r2SCAN run on Fe₅Pt (space group P-3m1, No. 164) finished: cell volume per atom = 12.6 Å3/atom
vdW-DF2 run on cerussite (lead(II) carbonate) finished: cell volume per atom = 14.6 Å3/atom [experiment: volume = 13.50 Å³/atom (diffraction)]
r2SCAN run on Mg2BN2Cl (space group C2/c) finished: cell volume per atom = 14.9 Å3/atom [experiment: Mg2BN2Cl (Pbca): volume = 14.26 Å³/atom (diffraction)]
rVV10 run on ordered Hf₀.₈Zr₀.₂Se₂ (space group C2/m, No. 12) finished: cell volume per atom = 25.8 Å3/atom
r2SCAN run on La₃O₄Br (space group Cmcm, No. 63) finished: cell volume per atom = 20.8 Å3/atom
MACE-MPA-0 (machine-learned potential) run on MgNi₂ (space group Fd-3m, No. 227) finished: cell volume per atom = 13.1 Å3/atom [experiment: MgNi2 (P63/mmc): volume = 13.29 Å³/atom (diffraction)]
rev-vdW-DF2 run on thallium monofluoride (TlF) (space group P-3m1, No. 164) finished: cell volume per atom = 26.4 Å3/atom [experiment: TlF (Pma2): volume = 21.63 Å³/atom (diffraction)]
r2SCAN+rVV10 run on OsTeS (space group Pbca, No. 61) finished: cell volume per atom = 18.7 Å3/atom
r2SCAN run on TaWN2 (space group P-6m2), -2.4% biaxial strain in the (0001) plane finished: cell volume per atom = 10.2 Å3/atom
PET-OMat-S (machine-learned potential) run on BaZn₂Si (space group R3m, No. 160) finished: cell volume per atom = 24.7 Å3/atom
r2SCAN run on Zr₃RuO (space group Cmcm, No. 63) finished: cell volume per atom = 16.8 Å3/atom
r2SCAN+rVV10 run on AgZnAlTe₃ (space group Cm, No. 8) finished: cell volume per atom = 29.6 Å3/atom
r2SCAN run on La3RhPd2In2Sn (space group Amm2) finished: cell volume per atom = 23.8 Å3/atom
r2SCAN run on CaZn (space group P4/mmm, No. 123) finished: cell volume per atom = 24.4 Å3/atom
r2SCAN+rVV10 run on Cs₃LaTb₂Te₆ (space group C2/m, No. 12) finished: cell volume per atom = 40.3 Å3/atom
r2SCAN run on Cr₂NbWN₄ (space group P3m1, No. 156) finished: cell volume per atom = 11.2 Å3/atom